First-principles data

tetragonal PbTiO3 (P4mm), at 4 GPa | TASK | computed E_g (direct) 2.602 eV
ordered In0.5Ga0.5N (P-4m2, #115) | r2SCAN meta-GGA | computed E_g (direct) 0.645 eV [experiment: In0.5Ga0.5N (alloy, wurtzite, P63mc): band gap = 1.75 eV (film, 295 K, optical absorption)]